hexagonal Au3V in No. 194 by DFT-r2SCAN (remark: not the ground state) => theoretical density 15.61 g/cm^3, avg. NN distance rNN 2.856 Å, unit-cell parameter a 5.776 Å, c lattice constant 4.725 Å, mean distance d_avg of the 12 nearest atoms from the Au site 2.892 Å
β-GaNaO2 by DFT-r2SCAN => modulus of the gallium nuclear quadrupole coupling e²Qq/h 4.38 MHz, max. NQR freq. (Ga) 2.30 MHz; vs experimental value: quadrupole coupling = 5.84 MHz (for Ga, for ⁶⁹Ga, by solid-state NMR, on a powder)
rhombohedral Al4Zr3C6 in No. 166 by HSE06 + SOC => ratio of electrical conductivity to relaxation time at 300 K without doping 130 ×10¹⁸ per Ω m s, ratio of electrical conductivity to relaxation time at 600 K without doping 130 ×10¹⁸ per Ω m s, ratio of electrical conductivity to relaxation time at 900 K without doping 130 ×10¹⁸ per Ω m s
cubic RhYbLiSb in No. 216 by DFT-HSE06 (remark: 4f moments left out) => net magnetization 0.00 μB per atom
bilayer with Sb2Te3 on top of BiOBr by r²SCAN+rVV10 => adhesion energy 12.2 meV Å⁻², interlayer spacing 3.59 Å, dipole-induced potential step at the interface 0.0362 eV
Li4Ca5Pt4 in I4/m by DFT-r2SCAN => mean atomic volume 21.2 Å^3/atom
orthorhombic C3H10Mn2N2Se2 in No. 36 by r²SCAN+rVV10 and HSE06 (remark: signs depend on the cell's orientation) => e15 -0.05 C m⁻², e24 -0.03 C m⁻², e31 -0.02 C m⁻², e32 0.00 C m⁻², e33 -0.30 C m⁻²
Pt(111) on a Ga2O3(100) (β-gallia structure) substrate by r²SCAN+rVV10 => interfacial separation 2.43 Å
PrSeCl in P4/nmm by SevenNet-0 (machine-learned potential) => second-order elastic constant C44 16.34 GPa, Hill-averaged Poisson ratio 0.348, longitudinal sound speed in the polycrystalline material 3.994 km s⁻¹, polycrystalline shear wave velocity 1.927 km s⁻¹, θD from the mean sound velocity 220.5 K
α-quartz SiO2 in No. 154, nearest-neighbor N_{O}–Na_{i} pair by DFT-r2SCAN => pair binding energy (positive if bound) for N_{O}[0] + Na_{i}[+] ⇌ (N_{O}-Na_{i})[+] 0.19 eV, pair binding energy (positive if bound) for N_{O}[-] + Na_{i}[+] ⇌ (N_{O}-Na_{i})[0] 1.36 eV
Ag5SnSe6 in C2/m by DFT-r2SCAN => interband ε2 at 0.5 eV 72, interband ε2 at 0.75 eV 45, interband ε2 at 1 eV 26, interband ε2 at 1.25 eV 15, interband ε2 at 1.5 eV 11, interband ε2 at 2 eV 4.8
trigonal PdKO6Br in No. 149 by SevenNet-0+D3(BJ) (machine-learned potential) => min. optical phonon freq. at Γ (imag. as negative) 105.9 cm-1
monoclinic RuAg2O4 in No. 12 by DFT-r2SCAN => minimum Ru–O interatomic distance 1.82 Å, minimum Ag–O interatomic distance 2.11 Å
hexagonal TaLiO2 in No. 194, at T = 600 K by DFT-r2SCAN => 100 × F_cubic/F_harmonic at classical thermal displacements 17, Γ_4ph as a percentage of Γ_total for heat-carrying phonons 15, off-diagonal contribution to lattice thermal conductivity in percent 2
vysotskite (PdS) in No. 84 by r²SCAN + SOC (remark: The undoped crystal's own electrons and holes change the coefficient by 10 μV/K or more up to 10¹⁹ per cm³ at 300 K, up to 10²⁰ at 600 K and up to 10²¹ at 900 K, and the second set's often at heavier doping and lower temperature too. Those values, of which some even have their sign reversed, hang on the gap, and on giving electrons and holes the same relaxation time. r2SCAN usually makes a gap too narrow. HSE06 gives these bands a gap of 0.87 eV) => intrinsic thermopower at 300 K with a scattering rate proportional to the density of states -294 μV/K, intrinsic thermopower at 600 K with a scattering rate proportional to the density of states -162 μV/K, intrinsic thermopower at 900 K with a scattering rate proportional to the density of states -120 μV/K
K5AlGe8 in R-3m by DFT-r2SCAN => energy above hull (E_hull) 38 meV/atom, cohesive energy 2.99 eV/atom, theoretical density 3.24 g/cm^3